Q: What does revPBE give for TaFe<sub>2</sub> in P6<sub>3</sub>/mmc, no. 194?
A: The energy of formation is -0.20 eV per atom.
As measured, TaFe2 (P63/mmc) has a formation enthalpy of -57.8 kJ/mol, or -0.2 eV/atom.

Q: What does vdW-DF2 give for ZrSnS<sub>2</sub>Te<sub>2</sub> in P-3m1, no. 164?
A: The energy of formation is -0.63 eV per atom.

Q: What does DFT-r2SCAN give for MnCoGe in P4/nmm?
A: The energy of formation is -0.20 eV per atom.

Q: What does DFT-r2SCAN give for HfMn<sub>4</sub>Sn in F-43m, no. 216?
A: The energy of formation is -0.09 eV per atom.

Task: estimate the r²SCAN+U result for a random solid solution of Ti<sub>2.5</sub>V<sub>1.5</sub>O<sub>7</sub> in P1, no. 1.
Answer: energy of formation -3.01 eV per atom

Q: What does DFT-r2SCAN give for Ca<sub>2</sub>Rh<sub>3</sub>IrAs<sub>4</sub> in P-4m2, no. 115?
A: The energy of formation is -0.79 eV per atom.

Q: What does DFT (LDA) give for YHOSe in P2<sub>1</sub>/m, no. 11?
A: The energy of formation is -2.20 eV per atom.

Q: What does DFT-r2SCAN give for Cd2Si2AsSb3 in C2?
A: The energy of formation is -0.03 eV per atom.

Task: estimate the r²SCAN+rVV10 result for Pt16O31 in Pm (no spin).
Answer: energy of formation -0.62 eV per atom

Q: What does DFT-HSE06 give for Sc<sub>2</sub>InY<sub>2</sub>N<sub>5</sub> in C2/m, no. 12?
A: The energy of formation is -1.47 eV per atom.

Q: What does vdW-DF2 give for MnSn2 in I4/mcm?
A: The energy of formation is 0.23 eV per atom.
Experiment gives it a formation enthalpy of -27.4 kJ/mol (tetragonal, 298 K).

Task: estimate the DFT-r2SCAN result for SrAu<sub>2</sub>ZnGa in I-4m2, no. 119.
Answer: energy of formation -0.59 eV per atom

Q: What does DFT-r2SCAN give for orthorhombic tungsten(IV) oxide in Pnma, no. 62?
A: The energy of formation is -2.10 eV per atom.
In the lab, WO2 (P21/c) shows a formation enthalpy of -589.6 kJ/mol (298 K, Kubaschewski thermochemical tables).

Task: estimate the r²SCAN+rVV10 result for AgCuInGaSe<sub>4</sub> in I-4, no. 82.
Answer: energy of formation -0.53 eV per atom

Q: What does DFT-PBEsol give for Hf<sub>3</sub>Al<sub>2</sub>Ge<sub>2</sub> in Immm, no. 71?
A: The energy of formation is -0.49 eV per atom.

Q: What does DFT-PBEsol give for In<sub>2</sub>GaPSb<sub>2</sub> in P-4m2, no. 115?
A: The energy of formation is -0.10 eV per atom.

Q: What does DFT-r2SCAN give for LaAgCuAl<sub>3</sub> in P-6m2, no. 187?
A: The energy of formation is -0.44 eV per atom.

Q: What does DFT-r2SCAN give for MgAu<sub>7</sub> in I4/mmm, no. 139?
A: The energy of formation is -0.21 eV per atom.

Task: estimate the mBEEF result for ordered SnSSe<sub>0.75</sub>Te<sub>0.25</sub> in P3m1, no. 156 (remark: doubtful: it includes the strain energy of another functional's geometry).
Answer: energy of formation -0.30 eV per atom

Task: estimate the r²SCAN+rVV10 result for Sr<sub>2</sub>GeSe<sub>2</sub>S<sub>2</sub> in Ama2, no. 40.
Answer: energy of formation -1.60 eV per atom

Task: estimate the optB86b-vdW result for CuIn<sub>2</sub>PSe<sub>2</sub> in I-4m2, no. 119 (remark: doubtful: it includes the strain energy of another functional's geometry).
Answer: energy of formation -0.33 eV per atom

Task: estimate the r²SCAN+rVV10 result for SrAl<sub>4</sub>Se<sub>7</sub> in Pmn2<sub>1</sub>, no. 31.
Answer: energy of formation -1.22 eV per atom

Task: estimate the DFT-r2SCAN result for Zr<sub>3</sub>CoNiAuAl<sub>3</sub> in P-6, no. 174.
Answer: energy of formation -0.66 eV per atom

Task: estimate the DFT (LDA) result for MnNi<sub>5</sub> in Amm2, no. 38 (remark: doubtful: it includes the strain energy of another functional's geometry).
Answer: energy of formation 0.08 eV per atom

Task: estimate the DFT-r2SCAN result for a random alloy of Gd0.25Er0.75PdSi in Pmmn.
Answer: energy of formation -1.05 eV per atom

Task: estimate the DFT (LDA) result for Ti<sub>2</sub>W<sub>2</sub>C<sub>3</sub> in Imm2, no. 44 (remark: doubtful: it includes the strain energy of another functional's geometry).
Answer: energy of formation -0.50 eV per atom

Task: estimate the r²SCAN+D3(BJ)-ATM result for La6N2O2Se3S in Cm (remark: doubtful: it includes the strain energy of another functional's geometry).
Answer: energy of formation -2.63 eV per atom

Task: estimate the r²SCAN+rVV10 result for InGaSe<sub>3</sub> in P2<sub>1</sub>/m, no. 11.
Answer: energy of formation -0.65 eV per atom

Task: estimate the DFT-r2SCAN result for BaC in C2/m.
Answer: energy of formation -0.08 eV per atom

Q: What does DFT-r2SCAN give for Ti<sub>6</sub>PtZn in Pm-3, no. 200?
A: The energy of formation is -0.40 eV per atom.

Q: What does DFT-PBEsol give for Y3Co2In3 in P-62m?
A: The energy of formation is -0.36 eV per atom.

Task: estimate the DFT (LDA) result for Hf<sub>2</sub>ZrO in Cc, no. 9.
Answer: energy of formation -1.57 eV per atom